Simulation summary

A freestanding sheet of Bi4S9Sb2 was studied in rev-vdW-DF2, where its VBM depth below vacuum equals 6.17 eV. D019 Fe3Ga (P63/mmc) was studied in r²SCAN, where its maximum local magnetic moment equals 2.61 μ_B, its saturation magnetization equals 1.76 T, its unsigned degree of spin polarisation at E_F equals 22 % and its energy change from FM to the most stable non-FM ordering equals 60.7 meV per magnetic atom. When Fe3Ga (Fm-3m) is measured, the ordered moment is 2.5 μB (for Fe). PdSeSi (Pca2_1, no. 29) was studied in r²SCAN, where its optical dielectric constant equals 21.63. Within r²SCAN, L12 Al3Sc is found to have a modulus of rigidity of 80 GPa and a Young's modulus E of 186 GPa. Experimentally, it has a shear modulus of 68 GPa (L1_2, 298 K) and a Young's modulus of 166 GPa (L1_2, 298 K). CdMgO3Zn (P3m1, no. 156) was studied in PW91 (remark: doubtful: the gap is so narrow that the bands may be crossed or inverted), where its calculated bandgap equals 0.10 eV. Within r²SCAN+rVV10, GeNNa (P6_3mc, no. 186) is found to have a volumetric mass density of 4.35 g cm⁻³ and a cohesive energy per atom of 3.60 eV/atom. Within PBEsol, rhombohedral Sb (R-3m) (+2% biaxial strain in the (10-10) plane) is found to have a calculated bandgap of 0.00 eV. Measurements on unstrained Sb (amorphous) find a band gap of 0.1 eV. Within PET-OMat-S (machine-learned potential), ordered AlAs0.5Sb0.5 (P-4m2, no. 115) is found to have a cell volume per atom of 26.8 Å^3/atom. BrO4Sb2Yb (P4/mmm, no. 123) was studied in r²SCAN (remark: the magnetic order is undecided), where its maximum local magnetic moment equals 0.90 μ_B, its saturation magnetization equals 0.00 T, its unsigned degree of spin polarisation at E_F equals 0.0 % and its energy change from FM to the most stable non-FM ordering equals -2 meV per magnetic atom. Within PBEsol, S4SrW (I4_1/a, no. 88) is found to have a volumetric mass density of 4.363 g cm⁻³, an average nearest-neighbor distance of 2.337 angstrom, an a-axis lattice constant of 6.271 angstrom, a c-axis length of 15.47 angstrom and a mean distance between the S site and its first-shell neighbors of 2.195 angstrom. fluorite-type CoSi2 (Fm-3m) was studied in PBE, where its volumetric mass density equals 4.97 g cm⁻³, its energy above the convex hull of competing phases equals -65 meV atom⁻¹, its cohesive energy per atom equals 5.18 eV/atom and its density of states at the Fermi level equals 0.35 per eV per atom. When it is measured, the density is 4.95 g/cm³ (cubic) and the cohesive energy is 341.1 kcal/mol, or 4.931 eV per atom (latent heat of sublimation). N2Ta (I4/mcm, no. 140) was studied in r²SCAN, where its volumetric mass density equals 12.81 g cm⁻³, its energy above the convex hull of competing phases equals 619 meV atom⁻¹, its cohesive energy per atom equals 6.36 eV/atom and its density of states at the Fermi level equals 0.21 per eV per atom.